Computed values

With r2SCAN meta-GGA, we obtain for Y$_2$O$_2$(SeO$_4$) (I4$_1$/acd, No. 142) a highest mode slope of 3.6 cm-1/GPa, a highest mode Gruneisen parameter of 0.49, a least Gruneisen parameter of modes from 50 cm-1 of 0.13 and a bulk modulus of 126 GPa.
With r2SCAN meta-GGA, we obtain for In$_2$BP$_3$O$_{12}$ (P6$_3$/m, No. 176) a highest mode slope of 7.7 cm-1/GPa, a highest mode Gruneisen parameter of 0.37, a least Gruneisen parameter of modes from 50 cm-1 of -1.6 and a bulk modulus of 67 GPa.
Calculations on Gd$_3$CCl$_3$ (I4$_1$32, No. 214) with r2SCAN meta-GGA yield a highest mode slope of 7.5 cm-1/GPa, a highest mode Gruneisen parameter of 1.02, a least Gruneisen parameter of modes from 50 cm-1 of 0.4 and a bulk modulus of 53 GPa.
With r2SCAN meta-GGA, we obtain for Ti$_2$ZnN MAX phase a highest mode slope of 4.4 cm-1/GPa, a highest mode Gruneisen parameter of 1.09, a least Gruneisen parameter of modes from 50 cm-1 of 0.6 and a bulk modulus of 152 GPa.
With r2SCAN meta-GGA, we obtain for Zr5CuBi3 (P63/mcm) a highest mode slope of 4.0 cm-1/GPa, a highest mode Gruneisen parameter of 1.79, a least Gruneisen parameter of modes from 50 cm-1 of 1.0 and a bulk modulus of 111 GPa.
Calculations on YNiP (P63/mmc) with r2SCAN meta-GGA yield a highest mode slope of 4.5 cm-1/GPa, a highest mode Gruneisen parameter of 1.65, a least Gruneisen parameter of modes from 50 cm-1 of 0.1 and a bulk modulus of 128 GPa.
Calculations on NdCrGe$_3$ (P6$_3$/mmc, No. 194) with r2SCAN meta-GGA yield a highest mode slope of 7.1 cm-1/GPa, a highest mode Gruneisen parameter of 1.99, a least Gruneisen parameter of modes from 50 cm-1 of 1.0 and a bulk modulus of 81 GPa.
With r2SCAN meta-GGA, we obtain for Zn2TeO5 (C2/c) a highest mode slope of 5.5 cm-1/GPa, a highest mode Gruneisen parameter of 1.11, a least Gruneisen parameter of modes from 50 cm-1 of -0.1 and a bulk modulus of 150 GPa.
With r2SCAN meta-GGA, we obtain for AgZn$_2$BO$_4$ (I$\bar{4}$2m, No. 121) a highest mode slope of 6.3 cm-1/GPa, a highest mode Gruneisen parameter of 1.16, a least Gruneisen parameter of modes from 50 cm-1 of -1.6 and a bulk modulus of 158 GPa.
Calculations on dibarium nitride (Ba$_2$N) (R$\bar{3}$m, No. 166) with r2SCAN+rVV10 yield a highest mode slope of 11.8 cm-1/GPa, a highest mode Gruneisen parameter of 0.72, a least Gruneisen parameter of modes from 50 cm-1 of 0.7 and a bulk modulus of 21 GPa. In experiments on Ba2N (R-3m), the bulk modulus is 21 GPa (synchrotron powder XRD in a diamond-anvil cell at room temperature).
With r2SCAN meta-GGA, we obtain for Cu6SnWSe8 (F-43m) a highest mode slope of 0.6 cm-1/GPa, a highest mode Gruneisen parameter of 0.11, a least Gruneisen parameter of modes from 50 cm-1 of -1.0 and a bulk modulus of 53 GPa.
Calculations on Pt$_2$Te (P6$_3$/mmc, No. 194) with r2SCAN meta-GGA yield a highest mode slope of 2.6 cm-1/GPa, a highest mode Gruneisen parameter of 2.60, a least Gruneisen parameter of modes from 50 cm-1 of 2.0 and a bulk modulus of 162 GPa.
Calculations on tetragonal RbNdTe4 (P4/nbm, tetragonal) with r2SCAN+rVV10 yield a highest mode slope of 3.6 cm-1/GPa, a highest mode Gruneisen parameter of 0.55, a least Gruneisen parameter of modes from 50 cm-1 of 0.47 and a bulk modulus of 28 GPa.
Calculations on Fe2P-type Pd$_2$Ge with r2SCAN meta-GGA yield a highest mode slope of 3.1 cm-1/GPa, a highest mode Gruneisen parameter of 2.19, a least Gruneisen parameter of modes from 50 cm-1 of 1.5 and a bulk modulus of 166 GPa.
With r2SCAN+U, we obtain for Ag$_6$MnF$_{12}$ (R$\bar{3}$, No. 148) a highest mode slope of 2.8 cm-1/GPa, a highest mode Gruneisen parameter of 0.32, a least Gruneisen parameter of modes from 50 cm-1 of -0.66 and a bulk modulus of 64 GPa.
Calculations on AgZnCr$_4$S$_8$ (F$\bar{4}$3m, No. 216) with r2SCAN meta-GGA yield a highest mode slope of 6.7 cm-1/GPa, a highest mode Gruneisen parameter of 1.58, a least Gruneisen parameter of modes from 50 cm-1 of -0.1 and a bulk modulus of 91 GPa.
Calculations on BaGaGe (P6$_3$/mmc, No. 194) with r2SCAN meta-GGA yield a highest mode slope of 8.1 cm-1/GPa, a highest mode Gruneisen parameter of 1.58, a least Gruneisen parameter of modes from 50 cm-1 of -1.9 and a bulk modulus of 46 GPa.
Calculations on BaYMn2O5 (P4/nmm) with r2SCAN+U (remark: In frozen waves, with the same functional and other k-points, the mode nearest to the one at 52 cm⁻¹ lies at 37, so that frequency is doubtful; In frozen waves, with the same functional and other k-points, the mode nearest to the one at 306 cm⁻¹ lies at 320, so that frequency is doubtful) yield a highest mode slope of 5.2 cm-1/GPa, a highest mode Gruneisen parameter of 1.15 and a bulk modulus of 122 GPa.
With r2SCAN meta-GGA, we obtain for Mn$_2$CoGa (Imm2, No. 44) a highest mode slope of 4.1 cm-1/GPa, a highest mode Gruneisen parameter of 1.70, a least Gruneisen parameter of modes from 50 cm-1 of 1.29 and a bulk modulus of 115 GPa.
With r2SCAN+rVV10, we obtain for Na$_4$CdP$_2$ (R$\bar{3}$m, No. 166) a highest mode slope of 10.0 cm-1/GPa, a highest mode Gruneisen parameter of 0.75, a least Gruneisen parameter of modes from 50 cm-1 of -0.5 and a bulk modulus of 26 GPa.
Calculations on zirconium molybdate (ZrMo$_2$O$_8$) (C2/m, No. 12) with r2SCAN+rVV10 yield a highest mode slope of -2.1 cm-1/GPa, a highest mode Gruneisen parameter of -0.04 and a bulk modulus of 21 GPa. In experiments on it, the bulk modulus is 19.1 GPa (δ).
With r2SCAN meta-GGA, we obtain for TbNiIn (P-62m) a highest mode slope of 4.4 cm-1/GPa, a highest mode Gruneisen parameter of 2.08, a least Gruneisen parameter of modes from 50 cm-1 of 1.2 and a bulk modulus of 93 GPa.